Compound & Space group & System & Method & Remark & Result & experiment \\
\hline
magnesium tantalum nitride Mg3TaN3 & Cmcm, no. 63 & - & GGA-PBEsol & - & wavenumber of the lowest-lying optical phonon at the Brillouin zone centre (negative if imaginary) 17.66 cm⁻¹ & - \\
FeSi-type AlPd & - & - & r²SCAN & without LO-TO splitting & highest Γ-point phonon frequency 339 cm⁻¹ & - \\
ZnBaAsF & P4/nmm, no. 129 & - & r2SCAN+rVV10 & - & bulk modulus 58 GPa & bulk modulus = 56 GPa (powder, synchrotron XRD in a diamond anvil cell to 17.5 GPa) \\
calcium indium tin hydride CaInSnH & P3m1, no. 156 & - & LDA & - & wavenumber of the lowest-lying optical phonon at the Brillouin zone centre (negative if imaginary) 106.9 cm⁻¹ & - \\
Mg2CuAu4 intermetallic & I4/mmm, no. 139 & - & r²SCAN & - & theoretical electronic band gap E_g with SOC included 0.00 eV & - \\
titanium nickel aluminum oxide Ti3NiAl2O & Fd-3m, no. 227 & (110) surface plane, Al termination above 2 Ti and, on the other side, Ti2NiAl2O termination above Al & r²SCAN & - & mean surface excess energy per unit area 2.18 J/m^2; mean direction-averaged surface stress (tensile positive) 1.9 N/m & - \\
Sc5Sn2Bi intermetallic & I4/mcm, no. 140 & - & r²SCAN & - & bulk resistivity times mean free path along the axis where the product is largest 35.1 ×10⁻¹⁶ Ω m²; current spin polarisation P 20 % & - \\
TaW3Mo4 intermetallic & Immm, no. 71 & - & EAM (force field) & - & wavenumber of the lowest-lying optical phonon at the Brillouin zone centre (negative if imaginary) 85.04 cm⁻¹ & - \\